DFT results

Crystal  Space group  Case  measured  Method  Remark  Result
orthorhombic MnCmSe3  #63  -  -  r²SCAN  -  energy above hull 39 meV/atom; cohesive energy 4.31 eV/atom; states at Fermi level 0.27 per eV per atom; unenhanced Sommerfeld coefficient 0.77 ×10⁻⁴ k_B/K per atom; density 7.91 g/cm³; net moment 11 μB per formula unit
MnCuZn6  P4/mmm  -  -  r²SCAN  -  energy above hull 27 meV/atom; cohesive energy 2.06 eV/atom; states at Fermi level 0.27 per eV per atom; unenhanced Sommerfeld coefficient 5.12 mJ/(mol K²); density 7.85 g/cm³
cubic barium disilicide (BaSi2)  -  -  BaSi2 (Pnma): linear thermal expansion coefficient = 8.2 10⁻⁶/K (293 to 923 K)  PBEsol  -  mean linear thermal expansion coefficient at 300 K 11.11 10⁻⁶/K; mean Grüneisen parameter at 300 K 1.270; heat capacity at constant pressure at 300 K 69.48 J/(mol K); entropy at 298.15 K 98.07 J/(mol K)
monoclinic Ag2Zn3Ga3  #12  -  -  r²SCAN  -  energy above hull 92 meV/atom; cohesive energy 2.27 eV/atom; states at Fermi level 0.24 per eV per atom; unenhanced Sommerfeld coefficient 4.48 mJ/(mol K²); density 7.80 g/cm³
cubic AgCr2Te4  #227  -  -  r²SCAN+rVV10  -  vibrational entropy (50 K) 42.7 J/(mol K); vibrational entropy (100 K) 112.0 J/(mol K); vibrational entropy (200 K) 212.1 J/(mol K); vibrational entropy (298 K) 277.9 J/(mol K); vibrational entropy (600 K) 396.9 J/(mol K); vibrational entropy (1000 K) 485.8 J/(mol K)
arsenopyrite (iron sulfarsenide) (FeAsS)  -  -  linear thermal expansion coefficient = 10.3 10⁻⁶/K (300 to 673 K, in situ synchrotron X-ray diffraction), heat capacity = 68.44 J/(mol K) (arsenopyrite, 298 K), standard entropy = 68.49 J/(mol K) (298.15 K, integrated low-temperature calorimetric heat capacity)  PET-OMAD-S (machine-learned potential)  -  lowest optical phonon at the zone centre (negative if imaginary) 140.3 cm⁻¹; mean linear thermal expansion coefficient at 300 K 7.412 10⁻⁶/K; mean Grüneisen parameter at 300 K 1.298; heat capacity at constant pressure at 300 K 64.44 J/(mol K); entropy at 298.15 K 63.24 J/(mol K)
tetragonal NbAl  #129  -  -  PBEsol+DMFT  -  electronic heat capacity coefficient γ 4.522 mJ/(mol K²)
monoclinic Mo3VSe4Te4  #6  uniaxially strained by -4.5% along [010]  -  PBEsol+DMFT  -  electronic heat capacity coefficient γ 14.77 mJ/(mol K²)
triclinic V2O2F3  #2  -  -  r²SCAN+U  -  vibrational entropy (50 K) 4.2 J/(mol K); vibrational entropy (100 K) 23.8 J/(mol K); vibrational entropy (200 K) 77.7 J/(mol K); vibrational entropy (298 K) 126.0 J/(mol K); vibrational entropy (600 K) 232.4 J/(mol K); vibrational entropy (1000 K) 317.8 J/(mol K)
hexagonal BaMg6Ga4  #187  -  -  r²SCAN  -  energy above hull 0.0 meV/atom; cohesive energy 2.42 eV/atom; states at Fermi level 0.28 per eV per atom; unenhanced Sommerfeld coefficient 7.2 mJ/(mol K²); density 3.82 g/cm³
cubic Y7S8  #225  -  -  r²SCAN  -  energy above hull 0.0 meV/atom; cohesive energy 5.84 eV/atom; states at Fermi level 0.32 per eV per atom; unenhanced Sommerfeld coefficient 11.2 mJ/(mol K²); density 4.35 g/cm³
Ni-doped Ag3Sn (Ni on 4/18 Ag sites)  -  -  -  r²SCAN  it fails the test of stability  volume change on forming from the elements -7.32 %; heat of formation 0.00485 eV/atom; energy above competing phases 0.102 eV/atom
tetragonal copper aluminium diselenide (CuAlSe2)  #84  -  -  PBEsol  -  entropy at 298.15 K 156.04 J/(mol K)
Hf4GaP  I422  -  -  r²SCAN  -  energy above hull 0.0 meV/atom; cohesive energy 6.10 eV/atom; states at Fermi level 0.39 per eV per atom; unenhanced Sommerfeld coefficient 5.52 mJ/(mol K²); density 12.16 g/cm³; formation energy with spin-orbit coupling -0.821 eV/atom
InGaPAs  P3m1  -  -  PBEsol  -  lowest optical phonon at the zone centre (negative if imaginary) 51.36 cm⁻¹; mean linear thermal expansion coefficient at 300 K 5.087 10⁻⁶/K; thermal expansion coefficient across the c axis at 300 K 5.140 10⁻⁶/K; thermal expansion coefficient along the c axis at 300 K 4.979 10⁻⁶/K; mean Grüneisen parameter at 300 K 0.645; heat capacity at constant pressure at 300 K 91.92 J/(mol K)
Re4Al11  P-1  -  -  r²SCAN  -  energy above hull 0.0 meV/atom; cohesive energy 5.02 eV/atom; states at Fermi level 0.28 per eV per atom; unenhanced Sommerfeld coefficient 9.8 mJ/(mol K²); density 7.66 g/cm³; formation energy with spin-orbit coupling -0.349 eV/atom
orthorhombic MgCo4B4  #67  -  -  r²SCAN  -  energy above hull 0.0 meV/atom; cohesive energy 5.30 eV/atom; states at Fermi level 0.34 per eV per atom; unenhanced Sommerfeld coefficient 7.29 mJ/(mol K²); density 5.86 g/cm³
Sc3TeS  P21/m  -  -  r²SCAN  -  energy above hull 94 meV/atom; cohesive energy 4.77 eV/atom; states at Fermi level 0.65 per eV per atom; unenhanced Sommerfeld coefficient 7.65 mJ/(mol K²); density 4.61 g/cm³; formation energy with spin-orbit coupling -1.309 eV/atom
tetragonal SrNi2SiGe  #107  -  -  PBEsol+DMFT  -  electronic heat capacity coefficient γ 8.255 mJ/(mol K²)
Sc5Pd6Ag  Immm  -  -  r²SCAN  -  energy above hull 11 meV/atom; cohesive energy 4.80 eV/atom; states at Fermi level 0.61 per eV per atom; unenhanced Sommerfeld coefficient 17.4 mJ/(mol K²); density 7.70 g/cm³
orthorhombic YNiGe  #62  -  -  r²SCAN  -  energy above hull 0.0 meV/atom; cohesive energy 5.05 eV/atom; states at Fermi level 0.54 per eV per atom; unenhanced Sommerfeld coefficient 3.78 mJ/(mol K²); density 6.91 g/cm³
orthorhombic CoNi2Zn  #65  -  -  r²SCAN  -  energy above hull 69 meV/atom; cohesive energy 3.95 eV/atom; states at Fermi level 0.66 per eV per atom; unenhanced Sommerfeld coefficient 6.24 mJ/(mol K²); density 8.97 g/cm³
Rh5Al2As  Pbam  -  -  r²SCAN  -  energy above hull 47 meV/atom; cohesive energy 5.39 eV/atom; states at Fermi level 0.68 per eV per atom; unenhanced Sommerfeld coefficient 12.88 mJ/(mol K²); density 9.74 g/cm³
tetragonal TiFeCoZn  #115  -  -  r²SCAN  -  energy above hull 181 meV/atom; cohesive energy 3.98 eV/atom; states at Fermi level 0.62 per eV per atom; unenhanced Sommerfeld coefficient 5.88 mJ/(mol K²); density 7.48 g/cm³
trigonal RbLaSi2Te2O12  #149  -  -  a learned potential, harmonic, at constant volume, on a structure that the potential relaxed and DFT didn't  -  harmonic heat capacity at 298 K by a learned potential 304 J/(mol K)
In2Ga3P3S3  Pmm2  -  -  r²SCAN  -  vibrational entropy (50 K) 41 J/(mol K); vibrational entropy (100 K) 110 J/(mol K); vibrational entropy (200 K) 233 J/(mol K); vibrational entropy (298 K) 326 J/(mol K); vibrational entropy (600 K) 506 J/(mol K); vibrational entropy (1000 K) 644 J/(mol K)
cubic Ti6Ni7Al16  #225  -  -  r²SCAN  -  energy above hull 0.0 meV/atom; cohesive energy 4.68 eV/atom; states at Fermi level 0.35 per eV per atom; unenhanced Sommerfeld coefficient 24.1 mJ/(mol K²); density 4.64 g/cm³
monoclinic LiNp2F8  #12  -  -  r²SCAN  -  energy above hull 54 meV/atom; cohesive energy 5.47 eV/atom; states at Fermi level 0.64 per eV per atom; unenhanced Sommerfeld coefficient 16.5 mJ/(mol K²); density 6.40 g/cm³; formation energy with spin-orbit coupling -3.870 eV/atom
rhombohedral Pt2CuGe4  #166  -  -  r²SCAN  -  energy above hull 82 meV/atom; cohesive energy 4.61 eV/atom; states at Fermi level 0.36 per eV per atom; unenhanced Sommerfeld coefficient 5.95 mJ/(mol K²); density 10.25 g/cm³; formation energy with spin-orbit coupling -0.201 eV/atom
hexagonal LaHg2  #191  -  -  r²SCAN  -  energy above hull 0.0 meV/atom; cohesive energy 2.20 eV/atom; states at Fermi level 0.69 per eV per atom; unenhanced Sommerfeld coefficient 4.89 mJ/(mol K²); density 11.27 g/cm³; formation energy with spin-orbit coupling -0.659 eV/atom
tetragonal LaNb2Ga2  #139  -  -  r²SCAN  -  energy above hull 118 meV/atom; cohesive energy 4.88 eV/atom; states at Fermi level 1.01 per eV per atom; unenhanced Sommerfeld coefficient 11.90 mJ/(mol K²); density 7.31 g/cm³
a-(SiO2)0.53(CaO)0.47  -  -  -  r²SCAN+rVV10  a learned potential made the glass  vibrational entropy at 300 K 2.07 k_B per atom; zero-point energy 85.9 meV/atom